| Compound | Symmetry | System | Method | Remark | Theoretical optical gap E<sub>opt</sub> [eV] | measured |
|---|---|---|---|---|---|---|
| orthorhombic cesium lead bromide | - | structure from r2SCAN with the rVV10 vdW correction | G0W0 and the Wannier-Mott model, for the lowest exciton, which may be dark or indirect | with the binding by the Wannier–Mott model | 3.55 | - |
| InYBa<sub>2</sub>Te<sub>5</sub> | Cmc2<sub>1</sub>, no. 36 | structure from r2SCAN with the rVV10 vdW correction | r²SCAN+rVV10 with independent particles and HSE06's gap, where absorption reaches 1 per μm | - | 1.53 | band gap = 1.36 eV (powder, diffuse reflectance) |